Q: What does HSE06 give for F on S's site in beta-SnS [Cmcm] (remark: By its imaginary polar vibration the perfect crystal would distort at 0 K, and these numbers are for the undistorted form)?
A: The transition level above valence band (+1/0) is 0.56 eV and the transition level below conduction band (+1/0) is 0.00 eV.

Task: estimate the r2SCAN+D3(BJ) result for Pt2 Se6 Zr1 [P-3m1] (external pressure of 8 GPa).
Answer: lowest optical phonon at the zone centre (negative if imaginary) 46.69 cm⁻¹

Task: estimate the r2SCAN result for Cd1 Mg2 S4 Zn1 [I-42m].
Answer: elastic constant (C11) 82.8 GPa, elastic constant (C12) 56.3 GPa, elastic constant (C13) 55.5 GPa, elastic constant (C33) 78.6 GPa, elastic constant (C44) 33.1 GPa and elastic constant (C66) 33.5 GPa

Task: estimate the r2SCAN+rVV10 result for P63/mmc C(0001) on P63/mmc K3Sb(0001) (remark: this method failed a lab check: work of separation).
Answer: work of separation 0.293 J/m²

Q: What does HSE06 give for Ca2MnNbO6 [P21/c]?
A: The electronic permittivity is 4.81, the refractive index is 2.19, the birefringence is 0.080, the reflectance below the gap is 0.140 and the electronic polarisability is 15.6 Å³ per formula unit.

Q: What does SCAN give for ScTaMoIr [F-43m] (remark: doubtful: it includes the strain energy of another functional's geometry)?
A: The formation energy is -0.57 eV/atom.

Task: estimate the r2SCAN result for BaIn3Ge2 [C2/m].
Answer: permittivity at 633 nm (ε1) 1.5 and permittivity at 633 nm (ε2) 30

Task: estimate the r2SCAN result for SrCaCu10 [Pmmm].
Answer: interband ε2 (3 eV) 7.1 and interband ε2 (5 eV) 4.6

Task: estimate the r2SCAN result for W2Mn3Co [R-3m].
Answer: field gradient Vzz (W) -6.85 ×10²¹ V/m², field gradient's asymmetry (W) 0.60, field gradient Vzz (Mn) -2.54 ×10²¹ V/m², field gradient's asymmetry (Mn) 0.58, quadrupole coupling size (Mn) 20.3 MHz and highest NQR line (Mn) 5.76 MHz

Q: What does r2SCAN+rVV10 shifted to the HSE06 gap give for Ce1 Rb3 Sc2 Se6 [C2/m]?
A: The refractive index at 589 nm (perpendicular to the ab plane) is 2.12, the refractive index at 589 nm (along b) is 2.24 and the refractive index at 589 nm (along a) is 2.24.

Q: What does HSE06 give for Ag1 Pt1 [R-3m] (at the lattice parameters of PtPd)?
A: The density of states within about 0.2 eV of the Fermi level is 0.292 states/eV per atom and the mean Fermi velocity is 11.07 10⁵ m/s.

Q: What does r2SCAN give for Cd2 Mg1 Se4 Zn1 [P-42m] (remark: without LO-TO splitting)?
A: The highest zone-center phonon is 285 cm-1.

Task: estimate the HSE06 result for Ho1 O6 Ra2 Sb1 [Fm-3m] (remark: 4f levels left out).
Answer: calculated band gap 5.21 eV

Task: estimate the r2SCAN+rVV10 result for Ba4 I1 Pt2 [R-3m].
Answer: width of hyperbolic range 0.26 eV and mean interband ε2 from 800 to 2500 nm 15

Q: What does r2SCAN give for K3BiO4 [P-1]?
A: The gap slope with pressure is 27.9 meV/GPa, the calculated gap slope with log volume is -1.00 eV, the calculated least direct gap slope with log volume is -0.85 eV and the hydrostatic bulk modulus is 35.9 GPa.

Q: What does r2SCAN give for Al6 Fe6 Ho1 [Immm] (remark: 4f moments left out; the magnetic order is undecided)?
A: The largest atomic moment is 2.33 μB, the magnetisation is 0.77 T, the size of the spin polarisation at Fermi level is 0.00 % and the lead of parallel spins over the best other order is 3.4 meV per magnetic atom.
When Al6 Fe6 Ho1 (alloy, I4/mmm) is measured, the saturation moment per atom is 0 μB (4.2 K, magnetization).

Task: estimate the r2SCAN+SOC result for p-type conduction in Bi2 Mg2 Sr1 [P-3m1] (remark: The undoped crystal's own electrons and holes change the coefficient by 10 μV/K or more up to 10¹⁸ per cm³ at 600 K and up to 10¹⁹ at 900 K, and the second set's often at heavier doping and lower temperature too. Those values hang on the gap, and on giving electrons and holes the same relaxation time. r2SCAN usually makes a gap too narrow. HSE06 gives these bands a gap of 0.50 eV).
Answer: highest power factor over relaxation time (300 K) 3.9 ×10¹⁰ W/(m K² s), highest power factor over relaxation time (600 K) 11 ×10¹⁰ W/(m K² s) and highest power factor over relaxation time (900 K) 19 ×10¹⁰ W/(m K² s)

Task: estimate the rVV10 result for P1 Pb1 [R3m].
Answer: density of states within about 0.2 eV of the Fermi level 0.296 states/eV per atom and mean Fermi velocity 5.072 10⁵ m/s

Task: estimate the r2SCAN-L result for Au1 Mg1 Si2 Sr1 [I-4m2].
Answer: formation energy -0.46 eV/atom

Task: estimate the r2SCAN+rVV10 result for InSb3 [Amm2].
Answer: unscreened plasma energy of free electrons 4.98 eV, least unscreened plasma energy over polarisations 2.77 eV, lowest plasmon 14.36 eV, plasmonic quality −ε1/ε2 at 633 nm 0.35, sunlight absorbed by an opaque piece 30 % and daylight through a 10 nm film 16 %

Task: estimate the r2SCAN+U result for Cl6 Cs2 Pu1 Sr1 [Pmmn].
Answer: site moments (Pu) 5.46 μB

Task: estimate the r2SCAN+U result for the Bi1 Lu3 Mo2 O12 (21-1) surface [P2].
Answer: surface energy 0.84 J/m2

Q: What does r2SCAN give for Al1 Ca2 Y1 [P4mm]?
A: The field gradient Vzz (Y) is 0.54 ×10²¹ V/m², the field gradient's asymmetry (Y) is 0.00, the field gradient Vzz (Al) is -0.92 ×10²¹ V/m², the field gradient's asymmetry (Al) is 0.00, the quadrupole coupling size (Al) is 3.27 MHz and the highest NQR line (Al) is 0.981 MHz.

Task: estimate the r2SCAN+rVV10 result for Ir1 Pt1 Te3 [R-3m].
Answer: wavelength (dip in reflectance) 700 nm and reflectance (dip in reflectance) 49 %

Q: What does r2SCAN+U give for Sr3MnTiO7 [I4mm] (at 600 K)?
A: The lattice thermal conductivity within one 100 nm grain (a) is 3.5 W/(m K), the lattice thermal conductivity within one 100 nm grain (b) is 3.5 W/(m K) and the lattice thermal conductivity within one 100 nm grain (c) is 1.7 W/(m K).

Q: What does r2SCAN+rVV10 give for C2H4N12 [P21/c]?
A: The formation energy is 0.35 eV/atom.

Q: What does HLE17 give for TiSi4C5 [I-4]?
A: The electron effective mass is 1.83 m_e.

Task: estimate the r2SCAN result for Ir4 Mg3 Zr1 [Im-3m].
Answer: unscreened plasma energy of free electrons 6.00 eV, lowest plasmon 15.27 eV, sunlight absorbed by an opaque piece 39 %, daylight through a 10 nm film 21 % and mean interband ε2 from 800 to 2500 nm 27

Task: estimate the r2SCAN result for the C1 Sc2 (01-13) surface [P-3m1] (Sc-terminated, with C beneath).
Answer: tensile surface stress averaged over directions 0.9 N/m

Q: What does r2SCAN give for Au2 Cu5 Ge1 [I4/mmm]?
A: The electrons per atom (filled shells, Cu 3d) is 9.8, the band centre from the Fermi level (filled shells, Cu 3d) is -3.09 eV, the electrons per atom (filled shells, Au 5d) is 9.7, the band centre from the Fermi level (filled shells, Au 5d) is -4.76 eV, the electrons per atom (filled shells, Ge 4s) is 1.6 and the band centre from the Fermi level (filled shells, Ge 4s) is -9.25 eV.

Task: estimate the HSE06 result for Dy1 K3 Pm2 S6 [C2/m] (remark: 4f levels left out).
Answer: calculated least direct gap 3.52 eV

Task: estimate the r2SCAN shifted to the HSE06 gap result for Al2 O6 W1 [P42/mnm].
Answer: refractive index at 589 nm (across c) 2.15 and refractive index at 589 nm (along c) 2.28